Calculated properties

compound & symmetry & case & functional & remark & highest Γ-point phonon frequency [1/cm] & measured \\
\hline
AsBiSTe$_{2}$ & P3m1, trigonal & - & r2SCAN+D4 & without LO-TO splitting & 237 & - \\
rocksalt PbSe & Fm-3m, cubic & ε$_{biax}$ = +0.75% in the (001) plane & PBEsol & without LO-TO splitting & 52 & unstrained PbSe (Fm-3m): zone-centre TO phonon 44 cm⁻¹ (300 K) \\
IrNaS$_{2}$ & Fd-3m, cubic & - & r2SCAN+rVV10 & without LO-TO splitting & 373 & - \\
Be$_{3}$F$_{10}$K$_{2}$Li$_{2}$ & P2/c, monoclinic & - & r2SCAN+rVV10 & without LO-TO splitting & 980 & - \\
Nb2Mo & Fmmm & - & PET-OMAD-S (machine-learned potential) & without LO-TO splitting & 198 & - \\
BiBr$_{2}$Li$_{3}$Se$_{2}$ & R-3m, rhombohedral & - & r2SCAN+D4 & without LO-TO splitting & 330 & - \\
ordered Na$_{0.5}$Li$_{0.5}$I & Pmc2$_{1}$, orthorhombic & - & r2SCAN+rVV10 & without LO-TO splitting & 302 & - \\
cubic perovskite CsF$_{3}$Hg & - & pressurized to 10 GPa & PBEsol & without LO-TO splitting & 483 & - \\
AuCsS & Cmcm, orthorhombic & - & r2SCAN & without LO-TO splitting & 327 & - \\
Al$_{2}$GaN$_{4}$Sc & R-3m, rhombohedral & - & PET-MAD-S 1.6 (machine-learned potential) & without LO-TO splitting & 798 & - \\
TiW2 & I4/mmm & - & PBEsol & without LO-TO splitting & 267 & - \\
AuGeLi & P6$_{3}$/mmc, hexagonal & - & PBEsol & without LO-TO splitting & 346 & - \\
BiBrCl$_{6}$Pb$_{2}$ & Immm, orthorhombic & - & r2SCAN+rVV10 & without LO-TO splitting & 249 & - \\
LaO$_{3}$Sc & P-6m2, hexagonal & - & PBEsol & without LO-TO splitting & 649 & - \\
CsY(CO3)2 & R-3m & - & HSE06 & without LO-TO splitting & 1470 & - \\
Mg2SiO4 & Fd-3m & +0.8% biaxial strain in the (001) plane & PBEsol & without LO-TO splitting & 801 & unstrained Mg2SiO4 (Fd-3m): highest zone-centre phonon 834 cm⁻¹ (Raman) \\
α-H$_{2}$NNa & Fddd, orthorhombic & - & r2SCAN & without LO-TO splitting & 3457 & highest zone-centre phonon 3258 cm⁻¹ (powder, 295 K, Raman spectroscopy) \\
FeSi-type RuSi & P213 & - & PBEsol & without LO-TO splitting & 446 & - \\
HNaO & Cm, monoclinic & - & r2SCAN & without LO-TO splitting & 3771 & - \\
Y2ScGaN4 & R-3m & - & PET-OMat-S (machine-learned potential) & without LO-TO splitting & 592 & - \\
Mg$_{2}$N$_{2}$Sr & P-3m1, trigonal & [11-20] axis strained uniaxially by +0.8% & PBEsol & without LO-TO splitting & 486 & - \\
CdZnTe2 & P-4m2 & -1.6% uniaxial strain along [001] & PBE & without LO-TO splitting & 157 & - \\
zinc-blende CdTe & F-43m & - & PET-OMAD-S (machine-learned potential) & without LO-TO splitting & 143 & highest zone-centre phonon 141 cm⁻¹ (Raman scattering) \\
Li$_{4}$MgPbRh$_{2}$ & R3m, rhombohedral & - & MACE-MPA-0 (machine-learned potential) & without LO-TO splitting & 369 & - \\